First-principles data

[DFT-r2SCAN] Hf6AuAl2 in P-62m: unscreened Drude plasma frequency ħω_p = 3.98 eV, minimum Drude plasma frequency over polarization directions = 1.78 eV, lowest volume plasmon energy E_p = 15.95 eV, α_s (opaque sample) = 44 %, VLT (10 nm film) = 19 %, hyperbolic bandwidth = 0.00 eV
[DFT-HSE06] CdGaAsS in R3m: computed E_gap = 1.47 eV
[r2SCAN+U] NaNpGeO5 in C2/c: formation energy per atom = -2.52 eV/atom
[DFT-HSE06] KPbFe2Cl8 in P1: computed E_gap = 1.85 eV
[DFT-r2SCAN] Zr2TiAg in P4/mmm: nearest-neighbour bond length d(Zr–Ti) = 3.00 Å, nearest-neighbour bond length d(Zr–Ag) = 3.05 Å
[HSE06 with independent particles, at 248 nm] AlSiO3 in P-31m: birefringence Δn at 248 nm from the HSE06 band structure (for a photon energy below the direct gap) = 0.004, HSE06 refractive index at 248 nm (for photon energies below the direct gap) = 1.79
[r2SCAN+rVV10] C10H18I2O4Sn in C2/c: Sn 5s orbital occupancy per atom = 1.2, occupied Sn 5s band center relative to the valence band maximum = -6.62 eV, Sn 5p orbital occupancy per atom = 1.7, occupied Sn 5p band center relative to the valence band maximum = -3.87 eV, H 1s orbital occupancy per atom = 0.7, occupied H 1s band center relative to the valence band maximum = -5.37 eV
[r2SCAN+rVV10 shifted to the HSE06 gap] K3BiNp2Se6 in C2/m: computed E_onset − E_g = 0.05 eV, absorption coefficient at 589 nm from direct transitions = 0.00 per μm, ideal solar cell efficiency η (thickness L = 0.5 μm, direct absorption) = 12.2 %
[DFT-HSE06] CdIn2NpCl8 in P2/m: computed E_gap = 1.76 eV
[optB88-vdW] rock-salt GaTe in Fm-3m (remark: without LO-TO splitting): maximum zone-center phonon frequency (no LO-TO splitting) = 72 cm-1; vs experiment: GaTe (C2/m): highest zone-centre phonon = 284 cm⁻¹ (Raman scattering)
[r2SCAN+rVV10] Ba6PdAs2N in P21/c: magnitude of the N quadrupole coupling constant = 0.578 MHz, highest N NQR frequency = 0.533 MHz
[PBEsol+DMFT] Cu4MnSi2S7 in P1, neutral S vacancy (site 2 of 4), 28-atom cell: highest long-lived on-site d-electron moment in the paramagnetic (PM) phase = 4.808 μ_B, max. instantaneous d moment = 4.829 μ_B
[DFT-r2SCAN] TaPd6Cu3 in P21/m: average partial charge on tantalum by Bader partitioning = 1.61 e, average partial charge on palladium by Bader partitioning = -0.38 e, average partial charge on copper by Bader partitioning = 0.22 e
[DFT-PBEsol] CuSiAsS in R3m: average volume per atom = 18.8 Å³ per atom
[DFT-r2SCAN] Ag8In3 in C2/m: C11 = 123 GPa, C12 = 86.1 GPa, C13 = 65.0 GPa, C22 = 102 GPa, C23 = 82.9 GPa, C33 = 122 GPa
[r2SCAN+rVV10] KTl2BiCl6 in R3: computed smallest valence-to-conduction band separation at the same k-point = 3.93 eV, computed band-gap energy (incl. SOC) = 3.19 eV